{"compound": "C13H10N4O", "space_group": "P-1", "method": "r2SCAN+rVV10", "mean atomic volume [Å^3/atom]": 9.2}
{"compound": "Tl4SnI6", "space_group": "P4/mnc", "method": "r2SCAN+rVV10", "mean atomic volume [Å^3/atom]": 38.3}
{"compound": "Be2SSe", "space_group": "P-4m2", "system": "at 4 gigapascals", "method": "PBEsol", "mean atomic volume [Å^3/atom]": 14.9}
{"compound": "ZnFeSe2", "space_group": "P-4m2", "method": "r2SCAN+rVV10", "remark": "not the ground state", "mean atomic volume [Å^3/atom]": 22.2}
{"compound": "Cu2MgO4", "space_group": "P3m1", "method": "r2SCAN", "mean atomic volume [Å^3/atom]": 10.1}
{"compound": "Pt2CuZn", "space_group": "Pmmm", "method": "TM", "mean atomic volume [Å^3/atom]": 13.6}
{"compound": "SiS2", "space_group": "P6322", "method": "r2SCAN", "mean atomic volume [Å^3/atom]": 28.1, "lab value": "SiS2 (I-42d): volume 21.34 Å³/atom (diffraction)"}
{"compound": "PbSnSeS", "space_group": "C2/m", "method": "PBEsol", "mean atomic volume [Å^3/atom]": 25.9}
{"compound": "ScNb2Mn3", "space_group": "P4/mmm", "system": "at 2 gigapascals", "method": "PBEsol", "mean atomic volume [Å^3/atom]": 14.1}
{"compound": "Sn3Ge", "space_group": "Fm-3m", "method": "r2SCAN+rVV10", "mean atomic volume [Å^3/atom]": 24.4}
{"compound": "CsRbH2", "space_group": "R3m", "method": "HSE06", "mean atomic volume [Å^3/atom]": 29.7}
{"compound": "Ti3CoPd2Ge3", "space_group": "Amm2", "system": "-0.5% biaxial strain in the (001) plane", "method": "r2SCAN", "mean atomic volume [Å^3/atom]": 14.8}
{"compound": "TiAu4", "space_group": "I4/m", "system": "+0.75% strain applied along the [100] axis", "method": "PBEsol", "mean atomic volume [Å^3/atom]": 16.5}
{"compound": "Y2Sn3", "space_group": "P-1", "method": "r2SCAN", "mean atomic volume [Å^3/atom]": 26.6}
{"compound": "BaPdGeSi2", "space_group": "I4mm", "method": "OFR2", "mean atomic volume [Å^3/atom]": 20.2}
{"compound": "Cr4Ga2CN", "space_group": "P-3m1", "method": "r2SCAN", "mean atomic volume [Å^3/atom]": 11.6}
{"compound": "Tl2MnCl3F", "space_group": "Immm", "method": "r2SCAN+U+rVV10", "mean atomic volume [Å^3/atom]": 24.4}
{"compound": "C4H14Br2N2O", "space_group": "C2/c", "method": "r2SCAN+rVV10", "mean atomic volume [Å^3/atom]": 9.3, "lab value": "volume 9.75 Å³/atom (295 K, diffraction)"}
{"compound": "CCl2F2", "space_group": "Fdd2", "method": "rev-vdW-DF2", "mean atomic volume [Å^3/atom]": 19.7}
{"compound": "SrAl2Te4", "space_group": "P4/nbm", "system": "under biaxial strain of -2% in the (110) plane", "method": "r2SCAN", "mean atomic volume [Å^3/atom]": 32.9}
{"compound": "VCr8", "space_group": "I4/mmm", "method": "PBEsol", "mean atomic volume [Å^3/atom]": 11.3}
{"compound": "KZnAs", "space_group": "P4/nmm", "method": "r2SCAN+rVV10", "mean atomic volume [Å^3/atom]": 23.7, "lab value": "KZnAs (P63/mmc): volume 26.43 Å³/atom (diffraction)"}
{"compound": "Cu2CoSeO6", "space_group": "P-1", "method": "r2SCAN+U", "mean atomic volume [Å^3/atom]": 10.3}
{"compound": "C14H12CoN4", "space_group": "C2/c", "method": "r2SCAN+rVV10", "mean atomic volume [Å^3/atom]": 10.8}
{"compound": "Mg2PtGaO6", "space_group": "R3", "method": "HSE06", "mean atomic volume [Å^3/atom]": 10.1}
{"compound": "CsYO2", "space_group": "P63/mmc", "method": "TM", "mean atomic volume [Å^3/atom]": 18.3}
{"compound": "Y4GaN3", "space_group": "P63/mmc", "method": "r2SCAN", "mean atomic volume [Å^3/atom]": 17.2}
{"compound": "CaZnNp2O8", "space_group": "Cmmm", "method": "r2SCAN", "mean atomic volume [Å^3/atom]": 13.4}
{"compound": "Cs2TeBr4I2", "space_group": "I4/mmm", "method": "LAK", "mean atomic volume [Å^3/atom]": 40.8}
{"compound": "Sn3Si5GeC3", "space_group": "Cm", "method": "HSE06", "mean atomic volume [Å^3/atom]": 18.1}
{"compound": "Sn5Pb3Si2", "space_group": "Cm", "method": "PET-MAD-S 1.6 (machine-learned potential)", "mean atomic volume [Å^3/atom]": 33.6}
{"compound": "B2Br3I3", "space_group": "Pm", "system": "at 8 gigapascals", "method": "BLYP+D3(BJ)", "mean atomic volume [Å^3/atom]": 24.4}